- Rb3U3SnSe8 (space group R-3m): r²SCAN+rVV10 calculated band gap 0.00 eV
- TaCuAl (space group Amm2, #38): r²SCAN bulk modulus 184 GPa
- CsLaNb$_2$O$_7$ (space group P4/mmm, #123): r²SCAN electrons per atom (filled shells, Cs 5p) 6.0, band centre from the valence band top (filled shells, Cs 5p) -6.54 eV, electrons per atom (filled shells, La 5d) 1.1, band centre from the valence band top (filled shells, La 5d) -2.74 eV, electrons per atom (filled shells, La 4f) 0.2, band centre from the valence band top (filled shells, La 4f) -1.65 eV
- Zn$_3$Sb$_2$O$_3$F$_6$ (space group I-43m, #217): HSE06 calculated least direct gap 4.45 eV, density 3.48 g/cm³, energy above competing phases 85 meV/atom
- LiSrSb (space group P4/nmm, #129): LMBJ (remark: doubtful) hole mass (harmonic mean over directions) 0.348 m_e
- In$_3$Ga$_2$Al$_2$P$_7$ (space group R3m, #160): PBE0 calculated smallest direct gap 2.442 eV
- zinc-blende Si$_{0.5}$Ge$_{0.5}$, Sb$_{\mathrm{Si}}$–As$_{\mathrm{Si}}$, modeled as an ordered alloy: r²SCAN transition level above valence band (+2/+1) 0.62 eV
- Ge–Te–Se glass (34 at.% Ge, 15 at.% Te and 51 at.% Se): r²SCAN (remark: a learned potential made the glass) static dielectric constant 13.399
- F-43m BAs(110) on Pnma SrCaGe(001): r²SCAN+rVV10 work of separation 0.92 J/m², shortest distance across 2.53 Å, interface dipole 2.39 eV
- austinite CaZn(AsO$_4$)(OH): a hybrid's calculation of manganese's light (HSE06 ΔSCF on r²SCAN+U's structure, scaled to measurement) energy of Mn²⁺'s emission 1.56 eV
- Ti$_2$InN(11-20) slab (space group R3m, #160), 7.6 Å thin film: HSE06 calculated band gap 0.00 eV [experiment: bulk Ti2InN (Cr2AlC type, P63/mmc): band gap 0 eV (a metal, no gap)]
- LaPdIrGe$_2$ (space group I-4m2, #119), in the unit cell of LaCoIrGe$_2$: r²SCAN resistivity from phonons at 300 K (in the basal plane) 59.56 μΩ cm, resistivity from phonons at 300 K (along c) 43.80 μΩ cm, electron-phonon coupling constant λ 0.624, electrons' mean free path at 300 K 3.779 nm
- CaMg$_2$Se$_3$ (space group Immm, #71): MS-B86bl volume 23.1 Å³/atom
- WRh$_2$ (space group Immm, #71): r²SCAN volume 14.3 Å³/atom
- KAlMo2O8 (space group P-3m1): HSE06 calculated least direct gap 5.40 eV
- CsLiOsH$_6$ (space group Cm, #8): r²SCAN electrons per atom (filled shells, Cs 5p) 6.0, band centre from the valence band top (filled shells, Cs 5p) -9.00 eV, electrons per atom (filled shells, Os 5d) 7.2, band centre from the valence band top (filled shells, Os 5d) -2.30 eV, electrons per atom (filled shells, H 1s) 1.2, band centre from the valence band top (filled shells, H 1s) -3.94 eV